* orthorhombic ScSAt (Pmmn, no. 59): DFT-HSE06 theoretical E_gap 2.13 eV
* monoclinic VYSr2O6 (C2/m, no. 12): DFT-HSE06 theoretical E_gap 3.00 eV
* HgPb2Cl4 (C2/m), on the lattice of HgPb2Br4: rev-vdW-DF2 theoretical E_gap 1.99 eV
* orthorhombic NpAc3O7 (Cmcm, no. 63): r²SCAN+U theoretical E_gap 1.75 eV
* rock-salt calcium selenide (Fm-3m, no. 225): HISS theoretical E_gap 3.44 eV; vs measured: band gap = 3.85 eV (NaCl structure, 2 K, indirect, X-Gamma)
* tetragonal ordered Fe3Al0.5Ga0.5 (P4/mmm, no. 123), 1:1 superlattice: DFT-HSE06 theoretical E_gap 0.00 eV
* cubic SnFeCu6S8 (F-43m, no. 216): DFT-HSE06 theoretical E_gap 0.00 eV
* tetragonal Al2BeSiN4 (I-42m, no. 121): HISS theoretical E_gap 5.45 eV
* InGaZnO4 (R3m): DFT-HSE06 theoretical E_gap 2.96 eV; vs measured: InGaZnO4 (R-3m): band gap = 3.27 eV (powder, optical gap)
* In2Ga3NSb4 (R3m): WC theoretical E_gap 0.00 eV
* rhombohedral AlCaGe3 (R-3m, no. 166): DFT-r2SCAN theoretical E_gap 0.00 eV
* triclinic C26H28N6O4S2 (P-1, no. 2): DFT-HSE06 theoretical E_gap 3.80 eV
* InCr3Te3 (P63/m): DFT-HSE06 theoretical E_gap 0.90 eV
* cubic InCuTh (F-43m, no. 216): DFT-HSE06 theoretical E_gap 0.00 eV
* orthorhombic Zn4CaO5 (Cmc21, no. 36): DFT-HSE06 theoretical E_gap 3.04 eV
* rhombohedral Ni3PdSc4 (R-3m, no. 166), -3% (0001) biaxial strain: DFT-HSE06 theoretical E_gap 0.00 eV